Calculated properties

We ran Stillinger-Weber (force field) on tetragonal Cd6S3Se2Te in P-4m2 and found that its volume is 27.2 A^3/atom.
We ran PET-OMat-S (machine-learned potential) on orthorhombic lead copper indium sulfide PbCu3InS4 in Ama2 and found that its volume is 20.7 A^3/atom.
When Tl3SmY2Se6 in C2/m is calculated with r2SCAN+rVV10, the volume is 28.9 A^3/atom.
When hexagonal intermetallic LaNiBi in P63/mmc is calculated with PET-OMat-S (machine-learned potential), the volume is 25.1 A^3/atom.
When YRh2PtB in P4/mmm is calculated with PET-OMat-S (machine-learned potential), the volume is 15.2 A^3/atom.
We ran AM05 on hexagonal strontium nickelate in P63/mmc (+2.4% (11-20) biaxial strain) and found that its volume is 12.2 A^3/atom.
In experiments on unstrained ZnIn2Se4 (I-4), the volume is 26.60 Å³/atom (diffraction). We ran vdW-DF3-opt1 on ZnIn2Se4 in P-42m (+2% biaxial strain in the (001) plane) and found that its volume is 27.0 A^3/atom.
We ran vdW-DF-cx on trigonal SnSb2Te3 in P-3m1 and found that its volume is 31.1 A^3/atom.
Experimentally, Sb2Te3 (R-3m) has a volume of 31.24 Å³/atom (diffraction). We ran SCAN+rVV10 on Sb2Te3 in P-3m1 and found that its volume is 33.3 A^3/atom.
We ran PET-OMAD-S (machine-learned potential) on tetragonal lutetium bismuth vanadium oxide LuBiV2O8 in I-4m2 and found that its volume is 13.5 A^3/atom.
We ran LDA on orthorhombic Zr2CN in Pmmn and found that its volume is 12.1 A^3/atom.
When YFeO3 (Pnma) is measured, the volume is 11.19 Å³/atom (diffraction). When monoclinic YFeO3 (yttrium orthoferrite) in C2/m is calculated with r2SCAN+U, the volume is 12.9 A^3/atom.
In experiments on Cu3CdTi4O12 (Im-3), the volume is 10.09 Å³/atom (diffraction). When cubic copper cadmium titanium oxide Cu3CdTi4O12 in Im-3 is calculated with r2SCAN+U, the volume is 10.1 A^3/atom.
As measured, CeNi2Zn (P63/mmc) has a volume of 15.09 Å³/atom (293 K, diffraction). We ran r²SCAN on CeNi2Zn in P63/mmc and found that its volume is 15.4 A^3/atom.
When tetragonal ZrP2S6 in P42/m is calculated with r²SCAN, the volume is 24.5 A^3/atom.
When MgZrIrAl in F-43m is calculated with HSE06, the volume is 16.4 A^3/atom.
When trigonal ordered Mg0.5Cd0.5Se in P3m1 is calculated with r²SCAN, the volume is 27.6 A^3/atom.
When FrMnSb in P4/nmm is calculated with SOGGA, the volume is 32.4 A^3/atom.
When Tl2MgCl3F in Immm is calculated with r2SCAN+rVV10, the volume is 23.5 A^3/atom.
We ran r²SCAN on PaVO4 in Cmmm and found that its volume is 12.8 A^3/atom.
We ran r²SCAN on monoclinic silver copper fluoride AgCuF3 in C2/c and found that its volume is 12.5 A^3/atom.
We ran GFN1-xTB (tight binding) on AlGa4NP4 in R3m and found that its volume is 20.5 A^3/atom.
When orthorhombic ordered Ba1.5Sr0.5Sn in Ibam is calculated with r²SCAN, the volume is 44.4 A^3/atom.
We ran MACE-MPA-0 (machine-learned potential) on tetragonal intermetallic Zr4Ta4CuAu3 in I4mm and found that its volume is 19.1 A^3/atom.